Formula  Space group  Case  experimental value  Functional  Remark  Atomic volume [Å³ per atom]
RuCoPbO6  P312, no. 149  P = 8 GPa  -  optB88-vdW  doubtful  12
SrNi10P6  Cmce  -  volume = 13.43 Å³/atom (diffraction)  r2SCAN  -  13
L12 TaCo3  Pm-3m, no. 221  -  volume = 12.36 Å³/atom (diffraction)  vdW-DF-cx  -  12
Li2Mg2S3  R-3m, no. 166  -  -  HSE06+D3  -  15
Sr3Ge2O7  I4/mmm, no. 139  uniaxial strain ∥ [110]: +1.5%  -  rigid-ion Morse (force field)  -  12
BaIrPtS5O  P1  -  -  PBEsol  -  22
Sc3GaC  Pm-3m  -  -  r2SCAN  -  18
Sr9Cu2Cd4O14  C2/m, no. 12  -  -  HSE06  -  17